Simulation summary

At the MACE-MPA-0 (machine-learned potential) level, Y2O3 in R-3c shows a ΔE$_f$ of -3.66 eV atom⁻¹. Experiment gives Y2O3 (C) a formation enthalpy of -1905.3 kJ/mol (298 K). According to r²SCAN, LaY4Pd5 in P4/mmm has a ΔE$_f$ of -0.86 eV atom⁻¹. According to GGA-PBEsol, NaLiMoO4 in I-4 has a ΔE$_f$ of -2.12 eV atom⁻¹. At the r²SCAN level, intermetallic Tl$_2$Pb$_7$ in P-31m shows a ΔE$_f$ of -0.01 eV atom⁻¹. According to vdW-DF-cx, intermetallic CaLa$_2$Ni$_2$ in Cmmm (remark: doubtful: it includes the strain energy of another functional's geometry) has a ΔE$_f$ of -0.24 eV atom⁻¹. At the SG4 level, Cu2TiAs2 in P-3m1 shows a ΔE$_f$ of -0.35 eV atom⁻¹. At the BEEF-vdW level, the molybdenum fluoride MoF$_5$ in C2/m shows a ΔE$_f$ of -2.57 eV atom⁻¹. In experiments on it, the formation enthalpy is -1387 kJ/mol (alkaline hydrolysis calorimetry). At the GGA-PBEsol level, the barium mercury phosphide Ba$_2$HgP$_2$ in I4/mmm shows a ΔE$_f$ of -0.82 eV atom⁻¹. According to r²SCAN, La2Pt4GaGe3 in P-4m2 has a ΔE$_f$ of -1.06 eV atom⁻¹. At the r2SCAN+rVV10 level, Tl2CuCdCl6 in I4/m shows a ΔE$_f$ of -1.15 eV atom⁻¹. At the r²SCAN level, Gd$_2$GeO$_5$ in Pnma shows a ΔE$_f$ of -3.09 eV atom⁻¹. At the SOGGA level, Sr6TaS8 in Fm-3m shows a ΔE$_f$ of -1.83 eV atom⁻¹. According to r²SCAN, intermetallic HfCuAl$_5$ in P4/mmm has a ΔE$_f$ of -0.25 eV atom⁻¹. At the r2SCAN+rVV10 level, intermetallic Ba$_2$MgPd in R3m shows a ΔE$_f$ of -0.31 eV atom⁻¹. According to r²SCAN, Pa$_2$Rb$_3$O$_5$F$_2$ in I4/mmm has a ΔE$_f$ of -3.27 eV atom⁻¹. At the AM05 level, intermetallic CrPt$_4$ in I4/m (remark: not the ground state; doubtful: it includes the strain energy of another functional's geometry) shows a ΔE$_f$ of -0.10 eV atom⁻¹. At the r²SCAN level, Cu2TiSb in P4/mmm shows a ΔE$_f$ of -0.16 eV atom⁻¹. At the MACE-MPA-0 (machine-learned potential) level, intermetallic YZrBi in P4/nmm shows a ΔE$_f$ of -0.59 eV atom⁻¹. According to r²SCAN, the copper gallium aluminum sulfide Cu$_2$GaAlS$_4$ in I-4 has a ΔE$_f$ of -0.84 eV atom⁻¹. At the r²SCAN level, Pb$_2$PoS in P6$_3$/mmc shows a ΔE$_f$ of -0.42 eV atom⁻¹. According to r2SCAN+rVV10, LaAgSe2 in P212121 has a ΔE$_f$ of -1.46 eV atom⁻¹. At the r2SCAN+SOC level, YPdLi4 in F-43m shows a ΔE$_f$ of -0.07 eV atom⁻¹. According to MACE-MPA-0 (machine-learned potential), intermetallic MnSnNi$_6$ in P4/mmm (2 + 2 superlattice) has a ΔE$_f$ of -0.15 eV atom⁻¹. At the r²SCAN level, the lanthanum bismuth aluminum oxide LaBiAl$_2$O$_6$ in R3 shows a ΔE$_f$ of -2.93 eV atom⁻¹.